First-principles data

Co(OH)Cl (P6₃mc)
functional: HSE06 hybrid DFT
sizes of the largest moments within atomic spheres (Co): 2.62 μB

RaLa₂Mn₂O₇ (I4/mmm)
functional: HSE06 hybrid DFT
sizes of the largest moments within atomic spheres (Mn): 3.53 μB

BaSrCuO₃ (C2/m)
functional: HSE06 hybrid DFT
sizes of the largest moments within atomic spheres (Cu): 0.62 μB

VI₂·2H₂O (P-1)
functional: HSE06 hybrid DFT
sizes of the largest moments within atomic spheres (V): 2.26 μB

Rb₂OsOCl₅ (I4mm)
functional: HSE06 hybrid DFT
sizes of the largest moments within atomic spheres (Os): 0.32 μB
sizes of the largest moments within atomic spheres (O): 0.26 μB

tetragonal spinel CuRh₂O₄
functional: HSE06 hybrid DFT
sizes of the largest moments within atomic spheres (Cu): 0.72 μB
measured: ordered moment 0.56 μB (for Cu, reduced by quantum fluctuations, at 4 K, by neutron diffraction, on a powder)

TlMnAlF6 (Imma)
functional: HSE06 hybrid DFT
sizes of the largest moments within atomic spheres (Mn): 4.25 μB

ZnMnSi₄O₁₀ (P4/ncc)
functional: HSE06 hybrid DFT
sizes of the largest moments within atomic spheres (Mn): 4.23 μB